When RuSbO4 (P2_1/c, monoclinic) is calculated with HSE06 hybrid DFT, the calculated band gap is 2.04 eV.
When TiMoAu (P4/nmm, tetragonal) is calculated with HSE06 hybrid DFT, the calculated band gap is 0.00 eV.
When CsScCdBr6 (P312) is calculated with HSE06 hybrid DFT, the calculated band gap is 4.31 eV.
We ran r2SCAN+U on Zn2FeCr3O8 (R-3m) and found that its calculated band gap is 2.22 eV.
When Ga4Al3As3Sb4 (R3m) is calculated with DFT (PBEsol), the calculated band gap is 0.00 eV.
We ran HSE06 hybrid DFT on KNa2DyCl6 (R3) (remark: 4f levels left out) and found that its calculated band gap is 6.95 eV.
We ran WC on Au2AgAl (P4/mmm, tetragonal) and found that its calculated band gap is 0.00 eV.
When NaMgSb (P4/nmm, tetragonal) (-2% uniaxial strain along [110]) is calculated with HSE06@PBE, the calculated band gap is 1.54 eV.
When AmCm3V4O16 (C222) is calculated with HSE06 hybrid DFT, the calculated band gap is 3.10 eV.
When WMo2Te2Se4 (P3m1, trigonal) is calculated with HSE06 hybrid DFT, the calculated band gap is 0.88 eV.
We ran vdW-DF-C09 on CuS2 (R-3m, rhombohedral) and found that its calculated band gap is 0.00 eV. When CuS2 (pyrite, Pa-3) is measured, the band gap is 0 eV (a metal, no gap).
When NaGdS2 (R-3m, rhombohedral) is calculated with HSE06 hybrid DFT, the calculated band gap is 3.22 eV. Experimentally, NaGdS2 (R-3m) has a band gap of 3.76 eV (doped, band edge in photoluminescence excitation).